According to PBEsol, ordered GaP0.5Sb0.5 in C2/m has a lattice constant a of 6.357 Å, a lattice constant b of 3.665 Å, a lattice constant c of 7.096 Å, a density of 6.155 g/cm³, a mean distance to the nearest neighbour of 2.621 Å and a β of the conventional cell of 107.5 °.

According to r2SCAN+D3(BJ), HfSSe in P3m1 has a lattice constant a of 3.589 Å, a lattice constant c of 25.52 Å, a density of 6.756 g/cm³ and a mean distance to the nearest neighbour of 2.612 Å.

According to r2SCAN0, Mo2C in Pbcn has a lattice constant a of 4.681 Å, a lattice constant b of 5.995 Å and a lattice constant c of 5.182 Å. Measurements on it find a = 4.731 Å (powder XRD, on the paper's own axes).

At the HSEsol level, vacancy-ordered double perovskite cesium hexabromotellurate in Fm-3m shows a lattice constant a of 10.896 Å. Experimentally, Cs2TeBr6 (Fm-3m) has a = 10.873 Å (diffraction).

At the PBEsol level, tetragonal gadolinium orthoniobate shows a lattice constant a of 5.220 Å, a lattice constant c of 11.03 Å, a density of 6.946 g/cm³, a mean distance to the nearest neighbour of 1.953 Å and a shortest distance between two atoms of 1.871 Å.

According to r2SCAN, Ta2Li in P21/m (at 5 GPa) has a lattice constant a of 2.663 Å, a lattice constant b of 4.704 Å, a lattice constant c of 8.036 Å, a density of 12.17 g/cm³, a mean distance to the nearest neighbour of 2.663 Å and a shortest distance from Li to its first shell of neighbours of 2.663 Å.

According to r2SCAN, an As-for-S substitution (As_S) (site 1 of 3) in Ba2HfS4 in P2_1/m (1 in 16) has a lattice constant a of 7.285 Å, a lattice constant b of 7.050 Å, a lattice constant c of 8.899 Å, a mean distance from the doped site to its nearest neighbour of 2.580 Å and a change in volume per atom of 0.854 %.

At the HSE06 level, MgNiO2 in Pmmm (-4.5% uniaxial strain along [001]) shows a lattice constant a of 2.993 Å, a lattice constant b of 2.995 Å, a lattice constant c of 3.988 Å, a density of 5.342 g/cm³, a mean distance to the nearest neighbour of 1.994 Å and a shortest distance from Mg to its first shell of neighbours of 1.994 Å.